Simulation summary

At the r2SCAN level, sodalite-type Ca4Al6O12S (space group No. 217) (at 600 K) shows an ω at 50% κph accumulation (100 nm grains) of 93 cm-1 and an ω at 90% κph accumulation (100 nm grains) of 412 cm-1.

At the r2SCAN+U level, Sr4NiRe2O12 (space group R-3m) shows an abs(m_spin) on Ni (SOC) of 1.71 μ_B and a net spin moment with SOC of 2.00 μB per formula unit.

According to r2SCAN, La2Ru3RhGe4 (space group No. 115) has an Im ε_inter at ħω = 0.5 eV of 30, an Im ε_inter at ħω = 0.75 eV of 28, an Im ε_inter at ħω = 1 eV of 20, an Im ε_inter at ħω = 1.25 eV of 16, an Im ε_inter at ħω = 1.5 eV of 16 and an Im ε_inter at ħω = 2 eV of 17.

According to r2SCAN, skutterudite CeRu4As12 has a Ce RMS displacement per axis at 0 K of 0.043 Å, a Ru RMS displacement per axis at 0 K of 0.031 Å and an As RMS displacement per axis at 0 K of 0.036 Å.

According to r2SCAN, a (111)-oriented surface of magnesium cobalt sulfide (MgCo2S4) (space group No. 227) (half a layer of Co termination above Mg) has an out-of-plane displacement of outer cobalt atoms (positive away from the slab centre) of -0.41 Å.

According to HSE06, TiGeO4 (space group No. 109) has a calculated direct band gap of 3.20 eV, a calculated Eg^SOC of 3.20 eV, a volumetric mass density of 5.21 g cm⁻³ and an energy relative to competing phases of 58 meV/atom.

Experimentally, undoped Ba3In2O6 (tetragonal, I4/mmm) has a band gap of 2.8 eV (powder). According to r2SCAN+D3(BJ), barium-site cesium (Cs_Ba) (22-fold site) in Ba3In2O6 (space group No. 139) (1 in 9) has a calculated max. energy gap near EF of 1.482 eV and a calculated energy of the lowest unoccupied state relative to the highest occupied state of 0.000 eV.

According to SOGGA, LaAu2Zn3 (space group P6/mmm) has a calculated band gap Eg of 0.00 eV.

At the r2SCAN level, ordered LiCaBr0.5Cl2.5 (space group No. 1) shows a ΔEf of -2.41 eV per atom.

Experimentally, SnI2 (layered 2H-PbI2 type (1T) monolayer, P-3m1) has a band gap of 2.9 eV (monolayer, film, scanning tunnelling spectroscopy). According to HSE06, stannous iodide (SnI2) (space group No. 62) has a calculated smallest valence-to-conduction band gap at the same k-point of 2.681 eV.

According to r2SCAN, ZnPdGaO4(110) surface (space group No. 12) (half a layer of Pd termination above Zn) has a sphere-integrated magnetic moment of the topmost palladium atoms of 0.66 μ_B.

At the r2SCAN level, PtAu2Ga6 (space group Immm) shows a Fermi-level DOS projected onto Pt 5d orbitals (per eV per Pt atom) of 0.22, a Fermi-level DOS projected onto Au 5d orbitals (per eV per Au atom) of 0.083, a Fermi-level DOS projected onto Ga 4s orbitals (per eV per Ga atom) of 0.15 and a Fermi-level DOS projected onto Ga 4p orbitals (per eV per Ga atom) of 0.31.